Computed values

SrErMg$_{2}$ in P4/mmm
functional: r2SCAN meta-GGA
average volume per atom: 31.2 A^3/atom

PbBr$_{6}$ in C2/m
functional: r2SCAN meta-GGA
calculated direct gap E$_{g}$^dir: 0.82 eV

WC-type VN
functional: DFT (PBE)
average v$_{F}$: 2.507 10⁵ m/s

B2 YZn
functional: revPBE
density of states N(E) averaged over approximately E$_{F}$ ± 0.2 eV: 1.134 states/eV per atom
average v$_{F}$: 3.045 10⁵ m/s

CaMnNiGe2 in P4/nmm
functional: r2SCAN meta-GGA
magnetic moment per atom: 0.00 μ_B/atom

Li2Cu3Be in R-3m
functional: r2SCAN meta-GGA
magnetic moment per atom: 0.00 μ_B/atom

MgGeN2 in R-3m
functional: PET-MAD-S 1.6+D3(BJ) (machine-learned potential)
remark: without LO-TO splitting
highest-frequency Γ mode without LO–TO splitting: 744 cm^-1

Bi$_{2}$Sb$_{2}$As$_{3}$Br$_{3}$ in Cm, 2D form, 2 layers
functional: PBE+D3(BJ)
energy of cleavage: 0.31 J/m2

Dy2ZrS4 in Cmmm, wavelength: 555, thickness: 200
functional: DFT (PBEsol)
minimum principal-axis plasma energy ħω_p,min: 3.58 eV
intermediate principal plasma energy normalized to the largest: 0.74
width of the transparency window above the lowest plasmon: 0.00 eV
reflectance (555 nm): 17 %
plasmonic quality factor −ε$_{1}$/ε$_{2}$ at 555 nm: 0.00
lightness L*: 50

Ra$_{3}$PdSe$_{5}$ in P2$_{1}$/m
functional: r2SCAN+rVV10
mass density: 6.56 g/cm^3
energy above the convex hull of competing phases: 78 meV atom⁻¹
energy of cohesion: 4.09 eV/atom

ZnO in F-43m, +2% biaxial strain in the (001) plane, other dimensions held
functional: PBE0@PBE
calculated energy band gap: 3.05 eV
lab value: unstrained ZnO (zinc blende, F-43m): band gap 3.27 eV

Cd$_{4}$SeTe$_{3}$ in P-4m2
functional: PET-OMAD-S (machine-learned potential)
Voigt–Reuss–Hill shear modulus: 13.69 GPa
modulus of elasticity (Hill average): 37.06 GPa
elastic modulus C$_{11}$: 64.74 GPa
elastic modulus C$_{12}$: 24.67 GPa
elastic modulus C$_{13}$: 37.09 GPa
elastic modulus C$_{33}$: 52.19 GPa

EuCdSi in P6$_{3}$/mmc
functional: r2SCAN meta-GGA
mass density: 6.60 g/cm^3
energy of cohesion: 3.10 eV/atom
DOS(E$_{F}$): 0.31 per eV per atom

SnF$_{4}$ in I4/mmm, 2D form, 3 layers
functional: rev-vdW-DF2
energy of cleavage: 0.38 J/m2

cassiterite (SnO$_{2}$), at 4 GPa
functional: SevenNet-l3i5+D3(BJ) (machine-learned potential)
average volume per atom: 12.1 A^3/atom
lab value: SnO2 (P42/mnm) at ambient pressure: volume 11.97 Å³/atom (diffraction)

Sr$_{2}$ScOsO$_{6}$ in C2/m
functional: HSE06 hybrid DFT
average volume per atom: 12.7 A^3/atom

VCrRh$_{6}$ in P4/mmm, double counting: fixed, kelvin: 600
functional: PBEsol+DMFT at 600 K with a fixed double counting, paramagnetic
DMFT gap in the paramagnetic phase: 0.0 eV
long-lived local magnetic moment (DMFT): 2.2 Bohr magnetons
instantaneous local moment from dynamical mean-field theory: 2.92 Bohr magnetons

Cs2U3Si2O13 in R-3m
functional: r2SCAN+U
mass density: 6.00 g/cm^3

NaAuSe in Cmme
functional: r2SCAN meta-GGA
ε$_{inf}$: 5.35

alpha-GeTe
functional: DFT (PBEsol)
elastic modulus C$_{33}$: 57.21 GPa
elastic modulus C$_{44}$: 40.97 GPa
ν$_{VRH}$: 0.200
isotropic aggregate V$_{P}$: 3.733 km s⁻¹
transverse acoustic velocity v$_{T}$ in polycrystalline form: 2.286 km s⁻¹
Debye temperature from elastic wave velocities: 253.2 K
lab value: Poisson's ratio 0.27 (resonant ultrasound spectroscopy at room temperature), longitudinal speed of sound 3.3 km/s (polycrystal, resonant ultrasound spectroscopy), transverse speed of sound 1.8 km/s (polycrystal, resonant ultrasound spectroscopy), Debye temperature 166 K (calorimetric, low-temperature limit)

CaEu2O3 in C2/c
functional: r2SCAN meta-GGA
mass density: 7.05 g/cm^3
energy above the convex hull of competing phases: 35 meV atom⁻¹
energy of cohesion: 5.55 eV/atom
DOS(E$_{F}$): 0.35 per eV per atom

Li2SnF4 in C2/m
functional: r2SCAN+rVV10, calibrated
isomer shift δ(¹¹⁹Sn): 1.78 mm/s

ThOF$_{2}$ in P6$_{3}$/mmc
functional: DFT (PBE)
enthalpy of formation: -3.98 eV/atom
lab value: ThOF2 (phase not stated): formation enthalpy -1665.2 kJ/mol (298 K)

RbGaS$_{2}$ in C2/c
functional: HSE06 hybrid DFT
calculated direct gap E$_{g}$^dir: 4.26 eV

Rh$_{2}$Pt$_{4}$GeSi in Cm
functional: r2SCAN meta-GGA
mass density: 15.50 g/cm^3
energy above the convex hull of competing phases: 20 meV atom⁻¹
energy of cohesion: 5.72 eV/atom
DOS(E$_{F}$): 0.79 per eV per atom

CaC2-type BaO$_{2}$, +3% shear strain between [110] and [001]
functional: HSE06@PBE
calculated lowest direct bandgap: 3.950 eV

NaZnAs in P4/nmm, -2.25% biaxial strain in the (001) plane
functional: PET-MAD-S 1.6+D3(BJ) (machine-learned potential)
average volume per atom: 18.8 A^3/atom

Co$_{2}$BeAl$_{2}$ in I4/mmm
functional: DFT (PBE)
mass density: 5.31 g/cm^3
energy above the convex hull of competing phases: 181 meV atom⁻¹
energy of cohesion: 4.46 eV/atom
DOS(E$_{F}$): 0.46 per eV per atom

KAuO$_{2}$ in Cmcm
functional: r2SCAN+rVV10
mass density: 6.81 g/cm^3
energy above the convex hull of competing phases: 26 meV atom⁻¹
energy of cohesion: 3.53 eV/atom
lab value: KAuO2 (Pmmm): density 7.06 g/cm³ (X-ray powder diffraction)

wurtzite BP, at 3 GPa
functional: DFT (PBEsol)
volumetric change: -1.698 %

cubic CdS in F-43m
functional: HSE06 hybrid DFT
calculated lowest direct bandgap: 1.880 eV
lab value: band gap 2.42 eV (sphalerite, 298 K)

CsAgPbF$_{6}$ in P312
functional: r2SCAN meta-GGA
enthalpy of formation: -2.16 eV/atom